Simulation summary

## C$_{10}$H$_6$Br$_2$CuI$_4$N$_2$ (P-1)
HSE06+D3(BJ) results
theoretical band gap E$_g$: 2.50 eV

## Hg$_2$GeSiAs$_4$ (I-4), -2% axial strain in the [001] direction
revTPSS results
theoretical band gap E$_g$: 0.00 eV

## AlGaB$_2$As$_4$ (Amm2)
HSEsol results
theoretical band gap E$_g$: 1.31 eV

## K$_2$SiO$_2$(OH)$_2$·5H$_2$O (P2$_1$)
HSE results
theoretical band gap E$_g$: 6.50 eV

## PbMoO$_2$ (C2/m)
HSE12s results
theoretical band gap E$_g$: 0.00 eV

## SnGeSe$_4$ (I-4)
DD-r²SCANH results
theoretical band gap E$_g$: 2.70 eV

## NaSc2SbO6 (R3)
DD-r²SCANH results
theoretical band gap E$_g$: 6.16 eV

## Zn$_2$CaN$_2$ (P-3m1)
HSE results
theoretical band gap E$_g$: 1.89 eV
expt.: band gap 1.9 eV (crystalline Zn2CaN2, powder, 300 K, optical absorption)

## Sc6TeS4 (C2/m)
HISS results
theoretical band gap E$_g$: 0.00 eV

## SnGaAg (Fmmm), in the unit cell of CuGaSn
GGA-PBEsol results
theoretical band gap E$_g$: 0.00 eV

## SnNi$_2$Pd (P4/mmm)
AM05 results
theoretical band gap E$_g$: 0.00 eV

## Rh$_5$CoHf$_6$ (Cmmm)
r²SCAN results
theoretical band gap E$_g$: 0.00 eV

## TcMg$_2$Na$_3$O$_6$ (C2/m)
HSE results
theoretical band gap E$_g$: 1.58 eV

## Pb2Cd3S3Se2 (R3m)
HSE results
theoretical band gap E$_g$: 1.68 eV

## In2Ga2S3Se (R3m), +1% biaxial strain in the (0001) plane
HLE16 results
theoretical band gap E$_g$: 1.39 eV

## Hf$_3$Se$_3$S$_2$Te (P1)
B3PW91 results
theoretical band gap E$_g$: 1.50 eV